Compound; Symmetry; System; experimental value; Method; Remark; Result
B3 Lu1; Pmc2_1, #26; -; -; r2SCAN; -; mean atomic volume 10.4 A^3/atom
Al2 Cl8 Ga1 Tl1; P-3m1, #164; -; -; r2SCAN+rVV10; -; formation energy -1.55 eV atom⁻¹
zirconium dodecaboride (ZrB12); Fm-3m, #225; -; volume 7.81 Å³/atom (140 K, diffraction); OFR2; -; mean atomic volume 7.8 A^3/atom
Ag1 Au6 Ga2; Amm2, #38; -; -; r2SCAN; -; "absorptive part of the interband relative permittivity at 3 eV 8.0; absorptive part of the interband relative permittivity at 5 eV 5.2"
YTl2InBr6; R3; Pb substituting for In, 1 in 4; -; PBEsol; -; substitution energy E_sub 0.96 eV
Ho1 Li1 O2; P2_1/c, #14; T/K = 300; -; r2SCAN; -; "median mean free path of heat carriers 45 nm; median heat-carrier speed 2.7 km/s; median τ_ph (heat carriers) 15 ps"
Ir1 La1 Zn1; P31m, #157; Al_Zn center, on 1 of 9 sublattice sites; -; vdW-DF; doubtful: it includes the strain energy of another functional's geometry; substitution energy E_sub -0.62 eV
SrCuTaS4; P21/m; -; -; HSE06; -; formation energy -1.24 eV atom⁻¹
Rh2NiGa3; P4/mmm; Sn substituting for Ga (14-fold site), 1 in 12; -; vdW-DF2; doubtful: it includes the strain energy of another functional's geometry; substitution energy E_sub 1.11 eV
samarium tribromide (SmBr3); Cmcm, #63; -; -; r2SCAN+rVV10; -; "electron effective mass along a 0.86 m0; electron effective mass along the b axis 1.4 m0; effective electron mass in the c direction 1.4 m0"
Co2 Hf1 Zn1; Fm-3m, #225; -; -; r2SCAN; -; "Re ε_r at 633 nm wavelength 1.5; imaginary part of the dielectric function at 633 nm 22"
cadmium telluromolybdate (CdMoTeO6); P-42_1m, #113; Tm_Cd center, at the allowed chemical potentials that minimize its formation energy; -; r2SCAN+rVV10 with HSE06 band edges; further charges may be stable; formation energy (E_F = E_g/2) -0.41 eV